First-principles data

At the r2SCAN level, cubic NiSi2 [Fm-3m] (at T = 600 K) shows a median MFP of heat-carrying phonons of 13 nm, a median v_g (heat carriers) of 3.9 km s⁻¹ and a median phonon scattering time for heat-carrying modes of 3.0 ps. According to r2SCAN, CuAu-type NbIr has a ħω_p (intraband, unscreened) of 7.92 eV, a lowest unscreened intraband plasma energy over electric-field directions of 7.83 eV, a lowest plasmon excitation energy of 13.32 eV, a solar absorptance of an opaque sample of 36 %, a VLT (10 nm film) of 13 % and a width of the hyperbolic region of 0.00 eV. According to r2SCAN0, beta-Mg2Si has a theoretical lowest direct bandgap of 3.50 eV. Experiment gives it a smallest direct gap of 2.27 eV (antifluorite, E0 transition at k = 0, tentative assignment, electroreflectance). At the r2SCAN+D3(BJ) level, C7H5Bi [Pc] shows an atomic volume of 11.9 Å³ per atom. According to r2SCAN, orthorhombic TlBi3O4Br2 [Amm2] has an electron DOS effective mass of 0.41 mₑ, a N_C (300 K) of 6.7e+18 cm^-3, an energy separation to the next conduction band of 0.75 eV, a hole effective mass of 1.9 mₑ, an effective hole mass for density of states calculations of 3.7 mₑ and a VB effective density of states at room temperature of 1.8e+20 cm^-3. At the r2SCAN level, tetragonal FePd12Ag3 [P4/mmm] shows a plasma frequency of 5.19 eV, a Fermi velocity v_F (rms) of 3.99 ×10⁵ m/s, a ρλ of 9.72 ×10⁻¹⁶ Ω m², a minimum plasma frequency of 4.98 eV, a ħω_p (max) of 5.29 eV and a resistivity–mean free path product along the best axis of 9.24 ×10⁻¹⁶ Ω m². At the r2SCAN+U level, monoclinic Ba3CuTa2O9 [C2/m] shows a Cu-site V_zz of -21.2 ×10²¹ V/m², an EFG asymmetry (Cu) of 0.01, a Cu quadrupolar coupling constant C_Q (absolute value) of 113 MHz, a highest-frequency Cu NQR line of 56.5 MHz, a Ta-site V_zz of 3.06 ×10²¹ V/m² and an EFG asymmetry (Ta) of 0.58. According to optPBE-vdW, Nb2RhCu3Al2 [P3m1] has an electronic density of states near the Fermi level (within about 0.2 eV) of 0.469 states/eV per atom. According to r2SCAN+rVV10, monoclinic C4H5CdN2O4P [P21/c] has a closest O–H contact distance of 0.99 Å, a closest C–H contact distance of 1.08 Å, a closest C–N contact distance of 1.33 Å, a closest P–O contact distance of 1.52 Å and a closest Cd–O contact distance of 2.23 Å. According to r2SCAN, orthorhombic ThBN [Cmcm] has a maximum zone-center phonon frequency without the nonanalytic correction of 914 cm⁻¹ and a phonon frequency ω of the strongest Raman-active mode with 700 < ω < 1400 cm⁻¹ of 914 cm⁻¹. According to r2SCAN, tetragonal GeAs [I4mm] has a Ge-site V_zz of -3.46 ×10²¹ V/m², an EFG asymmetry (Ge) of 0.00, a Ge quadrupolar coupling constant C_Q (absolute value) of 16.4 MHz, a highest-frequency Ge NQR line of 2.73 MHz, an As-site V_zz of -4.83 ×10²¹ V/m² and an EFG asymmetry (As) of 0.00. According to HSE06+D3, rhombohedral LiBiF6 [R-3] has a theoretical E_g of 4.87 eV. According to r2SCAN+U, the neutral oxygen vacancy in orthorhombic La4Ni3O10 [Cmce] (8f site at (0, 0.07, 0.94), O-rich conditions) has a defect formation energy (no ionic relaxation) of 3.32 eV and a ΔM_net of 2 Bohr magnetons. At the r2SCAN level, monoclinic Ba2Ti6O11N2 [Cm] shows a formation energy of -3.09 eV atom⁻¹. At the r2SCAN+rVV10 level, MnGaAlS4 [P3m1] shows a compression modulus of 43 GPa. According to PET-OMAD-S (machine-learned potential), monoclinic SnPbGe4S2Te4 [Cm] (-1.5% (001) biaxial strain) has a lowest zone-center optical phonon frequency (negative if imaginary) of 43.65 cm⁻¹. At the r2SCAN level, cubic PdBiSb [P213] shows a Pd 4d projected DOS at the Fermi level (states/eV per Pd atom) of 0.13, a Bi 6s projected DOS at the Fermi level (states/eV per Bi atom) of 0.028, a Bi 6p projected DOS at the Fermi level (states/eV per Bi atom) of 0.39, a Sb 5s projected DOS at the Fermi level (states/eV per Sb atom) of 0.047 and a Sb 5p projected DOS at the Fermi level (states/eV per Sb atom) of 0.38. According to MS-B86bl, CsCl-type SrSe [Pm-3m] has a reciprocal of the direction-averaged inverse hole effective mass of 0.381 mₑ. At the BEEF-vdW level, fcc Ca shows a G_iso of 8.37 GPa, an orientation-averaged Young's modulus of 21.5 GPa, an isotropic Poisson's ratio of 0.283, an elastic stiffness coefficient c11 of 21.5 GPa, an elastic stiffness coefficient c12 of 14.0 GPa and an elastic stiffness coefficient c13 of 14.0 GPa. Experimentally, it has a shear modulus of 7.38 GPa, a Young's modulus of 20.59 GPa, a Poisson's ratio of 0.31 (polycrystal, 295 K), a C11 of 27.8 GPa (inelastic neutron scattering) and a C12 of 18.22 GPa (inelastic neutron scattering). At the r2SCAN+rVV10 shifted to the HSE06 gap level, rhombohedral TlTbIn2Cl6 [R3] (remark: 4f levels left out) shows an E_onset (direct absorption, α = 1/μm) of 3.89 eV, a theoretical absorption onset relative to the band gap of 0.12 eV, an E_onset (direct absorption, α = 10/μm) of 3.94 eV, a direct optical absorption coefficient α at λ = 589 nm of 0.00 per μm and a η_max of an ideal 0.5 μm thick solar cell (direct transitions only) of 0.1 %. At the r2SCAN+rVV10 level, Na2CdSnS4 [I-42m] shows an atomic volume of 26.3 Å³ per atom. At the r2SCAN level, tetragonal Sc2SbN [P4/nmm] shows a real part of the relative permittivity at 633 nm of 9.4 and an absorptive part ε_2 of the complex permittivity for 633 nm light of 11. According to r2SCAN, tetragonal Ni2Sb [P4/nmm] has a Sb-site V_zz of -7.17 ×10²¹ V/m², an EFG asymmetry (Sb) of 0.00, a Sb quadrupolar coupling constant C_Q (absolute value) of 94.1 MHz and a highest-frequency Sb NQR line of 28.2 MHz. According to r2SCAN+U, monoclinic CrSnF4 [C2/c] has an energy above the convex hull of 82 meV/atom, a ρ_calc of 4.72 g cm⁻³ and a ΔH_f (incl. SOC) of -2.547 eV atom⁻¹. At the r2SCAN level, IrGe4 [P3121] (at 600 K) (remark: metallic, and in good metals electrons carry most of the heat; the lattice part leaves out scattering by electrons, so may be too high) shows a lattice thermal conductivity κ_L in the a direction of 2.2 W/(m·K), a lattice thermal conductivity along the b axis of 2.2 W/(m·K) and a c-axis phonon thermal conductivity k_ph of 2.5 W/(m·K). According to r2SCAN+rVV10, triclinic C8H20Br2CoO6 [P-1] has a Co-site V_zz of 10.2 ×10²¹ V/m², an EFG asymmetry (Co) of 0.28, a Co quadrupolar coupling constant C_Q (absolute value) of 103 MHz, a highest-frequency Co NQR line of 22.0 MHz, a Br-site V_zz of 12.8 ×10²¹ V/m² and an EFG asymmetry (Br) of 0.55. According to r2SCAN, trigonal MgCdZn4S6 [P3m1] has an electron effective mass of 0.21 mₑ. At the TM level, orthorhombic Mo2IrNi [Pmmm] shows a formation energy of -0.13 eV atom⁻¹. At the r2SCAN+rVV10 shifted to the HSE06 gap level, monoclinic Sc(ClO4)2(OH)·H2O [P21/c] shows an E_onset (direct absorption, α = 1/μm) of 6.57 eV, a theoretical absorption onset relative to the band gap of 0.01 eV, an E_onset (direct absorption, α = 10/μm) of 6.80 eV, a direct optical absorption coefficient α at λ = 589 nm of 0.00 per μm and a η_max of an ideal 0.5 μm thick solar cell (direct transitions only) of 0.0 %. At the r2SCAN level, tetragonal La6VN [P4/nmm] shows a ρ_calc of 5.98 g cm⁻³, a cohesive energy of 4.39 eV atom⁻¹ and a DOS at E_F of 0.88 per eV per atom. According to r2SCAN, tetragonal BiGaRuO6 [P42nm] has an average ruthenium spin moment with its induced spin polarisation included of 2 Bohr magnetons. At the r2SCAN level, the (10-1) surface of NaCaMgAlS4 [Pc] shows an E_surf of 0.51 J/m2.